Calculated properties

Calculations on Rb3Ag2HP4O14 (space group P-1) with hybrid DFT (HSE06) yield a largest sphere-integrated Ag moment magnitude of 0.55 μ_B.
Calculations on Ca3Co4O9 (space group P1) with hybrid DFT (HSE06) yield a largest sphere-integrated Co moment magnitude of 2.87 μ_B and a largest sphere-integrated O moment magnitude of 0.35 μ_B.
Calculations on FeVO4 (space group P-1) with hybrid DFT (HSE06) yield a largest sphere-integrated Fe moment magnitude of 3.99 μ_B and a largest sphere-integrated O moment magnitude of 0.13 μ_B.
Calculations on V4O9 (space group Pnma) with hybrid DFT (HSE06) yield a largest sphere-integrated V moment magnitude of 0.70 μ_B.
With hybrid DFT (HSE06), we obtain for Mn3V2O8 (space group I-4) a largest sphere-integrated Mn moment magnitude of 4.29 μ_B. Measurements on Mn3V2O8 (Cmce) find an ordered moment of 3.9 μB (for Mn, 3.04 K, neutron powder diffraction).
Calculations on BaV2MoO8 (space group C2/m) with hybrid DFT (HSE06) yield a largest sphere-integrated Mo moment magnitude of 0.99 μ_B.
With hybrid DFT (HSE06), we obtain for Sr2PaO4 (space group Pbam) a largest sphere-integrated Pa moment magnitude of 0.72 μ_B.
Calculations on FeAuBr5 (space group C2/c) with hybrid DFT (HSE06) yield a largest sphere-integrated Fe moment magnitude of 3.87 μ_B, a largest sphere-integrated Au moment magnitude of 0.18 μ_B and a largest sphere-integrated Br moment magnitude of 0.16 μ_B.
Calculations on CsRb2ZrCl8 (space group P2/m) with hybrid DFT (HSE06) yield a largest sphere-integrated Cl moment magnitude of 0.33 μ_B.
With hybrid DFT (HSE06), we obtain for In2VF4 (space group I4/mmm) a largest sphere-integrated V moment magnitude of 2.25 μ_B.
With hybrid DFT (HSE06), we obtain for MnHf(SO4)3 (space group R3c) a largest sphere-integrated Mn moment magnitude of 4.29 μ_B.
With hybrid DFT (HSE06), we obtain for K2MnVBr6 (space group P21/c) a largest sphere-integrated Mn moment magnitude of 4.56 μ_B and a largest sphere-integrated V moment magnitude of 2.63 μ_B.
With hybrid DFT (HSE06), we obtain for CuMg6ZnO8 (space group P4/mmm) a largest sphere-integrated Cu moment magnitude of 0.78 μ_B.
Calculations on CaBiCrO5 (space group P21/c) with hybrid DFT (HSE06) yield a largest sphere-integrated Cr moment magnitude of 0.78 μ_B.
With hybrid DFT (HSE06), we obtain for CdCl2-type CoCl2 a largest sphere-integrated Co moment magnitude of 2.68 μ_B and a largest sphere-integrated Cl moment magnitude of 0.11 μ_B. Experiment gives it an ordered moment of 3.1 μB (rhombohedral, for Co, neutron diffraction).
With hybrid DFT (HSE06), we obtain for CuNiO2 (space group P63/mmc) a largest sphere-integrated Ni moment magnitude of 1.37 μ_B and a largest sphere-integrated Cu moment magnitude of 0.29 μ_B.